Calculated properties

CsNaS (cesium sodium sulfide) in No. 166 | PBEsol | atomic volume: 33.4 Å^3/atom; vs experiment: CsNaS (P4/nmm): volume 30.43 Å³/atom (diffraction)
trigonal GeO2(10-10) on orthorhombic Mg2PN3(100) | r²SCAN+rVV10 | W_sep: 2.61 J/m^2 | shortest distance across the interface: 1.88 Å | interface dipole: 4.19 eV